Computed values

* tetragonal barium tungstate: r2SCAN dν/dP of the highest-wavenumber mode 3.4 cm-1/GPa, Grueneisen coefficient of the highest-lying vibrational mode 0.23, min. Grüneisen γ (modes ≥ 50 cm-1) -0.33, elastic bulk modulus 63 GPa [experimental value: bulk modulus = 52 GPa (scheelite, 300 K, powder x-ray diffraction under pressure)]